Computed values

Task: estimate the r²SCAN+rVV10 result for NiIrSe4 [P2/m, monoclinic].
Answer: cell volume per atom 19.0 Å³ per atom

Q: What does r²SCAN+rVV10 give for SrSbAs [Cmm2, orthorhombic]?
A: The cell volume per atom is 28.8 Å³ per atom.

Task: estimate the r²SCAN+rVV10 result for SrCaNCl [P2_1/m, monoclinic].
Answer: cell volume per atom 20.7 Å³ per atom

Experiment gives SrPt2Cd4 (P42/mnm) a volume of 21.71 Å³/atom (293 K, diffraction).
Task: estimate the DFT-r2SCAN result for SrPt2Cd4 [P42/mnm].
Answer: cell volume per atom 21.9 Å³ per atom

Q: What does DFT-r2SCAN give for Zr2VAgN [P4/mmm, tetragonal]?
A: The cell volume per atom is 16.2 Å³ per atom.

As measured, GaTe (C2/m) has a volume of 29.94 Å³/atom (diffraction).
Q: What does optB88-vdW give for GaTe [Cm, monoclinic]?
A: The cell volume per atom is 31.3 Å³ per atom.

When unstrained RuO2 (P42/mnm) is measured, the volume is 10.45 Å³/atom (diffraction).
Q: What does DFT-PBEsol give for RuO2 [P42/mnm] (+1% uniaxial strain along [100])?
A: The cell volume per atom is 10.3 Å³ per atom.

Q: What does r²SCAN+D3(BJ) give for Cd4Hg2Se2Te3S [C2]?
A: The cell volume per atom is 30.9 Å³ per atom.

In experiments on Tl3AsS3 (R3m), the volume is 26.41 Å³/atom (diffraction).
Task: estimate the SevenNet-0 (machine-learned potential) result for Tl3AsS3 [R3m, rhombohedral] (remark: doubtful: it relaxed to a cell whose proportions differ from the given one's by over 8%).
Answer: cell volume per atom 29.5 Å³ per atom

Task: estimate the DFT-PBEsol result for Hf4MnRh3 [P4/mmm, tetragonal] (+1.6% uniaxial strain parallel to [110]).
Answer: cell volume per atom 16.5 Å³ per atom

Q: What does DFT-r2SCAN give for HfTiCo2Cu2Al2 [P-4m2]?
A: The cell volume per atom is 13.6 Å³ per atom.

When Hf2Au (I4/mmm) is measured, the volume is 20.19 Å³/atom (diffraction).
Task: estimate the PET-OMATPES (a learned potential that was trained on r²SCAN), at its own relaxed structure and not DFT's result for Hf2Au [I4/mmm].
Answer: cell volume per atom 20.2 Å³ per atom

Task: estimate the r²SCAN+rVV10 result for La2IrBr [R-3m].
Answer: cell volume per atom 29.4 Å³ per atom

Q: What does DFT-PBEsol give for Cd2GeSe4 [P1] (remark: doubtful: it relaxed to a cell whose proportions differ from the given one's by over 8%)?
A: The cell volume per atom is 27.0 Å³ per atom.

Task: estimate the r²SCAN+U+rVV10 result for ordered VI0.5Br1.5 [C2/m, monoclinic].
Answer: cell volume per atom 27.9 Å³ per atom

Task: estimate the MACE-MPA-0 (machine-learned potential) result for TaP2 [P-1, triclinic].
Answer: cell volume per atom 16.0 Å³ per atom

Q: What does DFT-r2SCAN give for Na5HgF8 [I-4]?
A: The cell volume per atom is 12.0 Å³ per atom.

Task: estimate the HSE06+D3 result for AgSbTe3 [C2, monoclinic].
Answer: cell volume per atom 28.2 Å³ per atom

Q: What does DFT-PBEsol give for AuAlO2 [Pna2_1, orthorhombic]?
A: The cell volume per atom is 13.7 Å³ per atom.

Task: estimate the DFT-PBEsol result for Ga3AsSb2 [P6_3mc, hexagonal].
Answer: cell volume per atom 26.6 Å³ per atom

Q: What does DFT-r2SCAN give for Y2MgIn3 [Fmmm, orthorhombic]?
A: The cell volume per atom is 25.1 Å³ per atom.

Q: What does r²SCAN+rVV10 give for AlSbO3 [R-3]?
A: The cell volume per atom is 13.9 Å³ per atom.

Q: What does DFT-r2SCAN give for LiPdGaO4 [Imma]?
A: The cell volume per atom is 10.5 Å³ per atom.

Q: What does rVV10 give for Ge2MnSe4 [R-3m] (at 2 GPa)?
A: The cell volume per atom is 22.1 Å³ per atom.

Q: What does DFT-HSE06 give for Sr2SiO4 [Fddd, orthorhombic]?
A: The cell volume per atom is 15.1 Å³ per atom.

Task: estimate the r²SCAN+rVV10 result for CaSn2As2 [R-3m].
Answer: cell volume per atom 25.9 Å³ per atom

Q: What does DFT-r2SCAN give for Ba3Pt7Al2 [R-3m, rhombohedral]?
A: The cell volume per atom is 20.4 Å³ per atom.

As measured, Cu2PbO2 (C2/c) has a volume of 15.08 Å³/atom (diffraction).
Q: What does PET-MAD-S 1.6 (machine-learned potential) give for Cu2PbO2 [C2/c, monoclinic]?
A: The cell volume per atom is 15.0 Å³ per atom.

Q: What does DFT-r2SCAN give for Sc4Ni6SiGe [P-3m1, trigonal] (+1.6% uniaxial strain parallel to [11-20])?
A: The cell volume per atom is 14.0 Å³ per atom.

Q: What does PET-MAD-S 1.6+D3(BJ) (machine-learned potential) give for Y2ScInN4 [Cmmm, orthorhombic]?
A: The cell volume per atom is 13.3 Å³ per atom.

Task: estimate the DFT-r2SCAN result for Y2ZrNbN4 [P2/m, monoclinic].
Answer: cell volume per atom 12.7 Å³ per atom

Task: estimate the DFT-r2SCAN result for Ba4Bi3CuO12 [Im-3m, cubic].
Answer: cell volume per atom 15.3 Å³ per atom